First-principles data

When ordered Sr0.5Ca0.5O in Pmmn is calculated with r2SCAN+rVV10, the magnetic moment per atom is 0.00 μ_B/atom.
We ran r²SCAN on HfZrCAs in P4/mmm and found that its atomic volume is 16.5 Å³ per atom.
When Me2Ge(H)NMe2 at 200 °C is calculated with PySCF (B3LYP, small basis), the reaction energy on the oxide surface is -0.54 eV, the log₁₀(exposure to coat the hole/(Pa·s)) is 4.38 and the decimal logarithm of the fractional coverage on the more slowly coated surface is -10.4.
When Cs2(ClO4)2·H2O in P1 is calculated with HSE, the computed E_g^dir is 7.62 eV.
When YCdAl2 in P4/mmm is calculated with r²SCAN, the magnetic moment per atom is 0.00 μ_B/atom.
When Ti2AlC MAX phase in P6_3/mmc is calculated with GGA-PBEsol, the atomic volume is 13.6 Å³ per atom.
When beta-tin ((001) plane strained biaxially by -2.4%, remaining dimensions unchanged) is calculated with GFN1-xTB (tight binding), the lowest zone-centre optic mode frequency (negative when imaginary) is -49.84 cm⁻¹.
When kosmochlor (NaCrSi2O6) is calculated with r2SCAN+U (remark: the magnetic order is undecided), the magnetization is 0.33 T and the min(E_non-FM) − E_FM is 0.3 meV per magnetic atom.
When CsPd2Bi2 in I4/mmm is calculated with r²SCAN, the volumetric mass density is 7.98 g/cm^3, the cohesive energy E_c is 3.03 eV per atom and the density of states at the Fermi level is 0.498 per eV per atom.
We ran r²SCAN on TlV2Se2F in P4/mmm and found that its formation energy is -1.33 eV per atom.
We ran GGA-PBE on zinc-blende ZnS in F-43m (under 7.5 GPa pressure) and found that its atomic volume is 18.5 Å³ per atom. When ZnS (F-43m) at ambient pressure is measured, the volume is 20.51 Å³/atom (diffraction).
We ran r²SCAN on MgRh2Tl in Cmmm and found that its formation energy is -0.27 eV per atom.
We ran GGA-PBE on TaNbCN in P3m1 and found that its formation energy is -0.73 eV per atom.
We ran WC on ordered Ta0.5Nb0.5N in P-6m2 (+2.4% uniaxial strain parallel to [1-100]) and found that its atomic volume is 10.9 Å³ per atom.
We ran rev-vdW-DF2 on LaIn3 in Pm-3m (remark: without LO-TO splitting) and found that its ω_max(Γ) is 140 cm⁻¹.
We ran r2SCAN+U on MnPdF4 in Cmmm and found that its magnetization is 0.43 T and its min(E_non-FM) − E_FM is 34 meV per magnetic atom.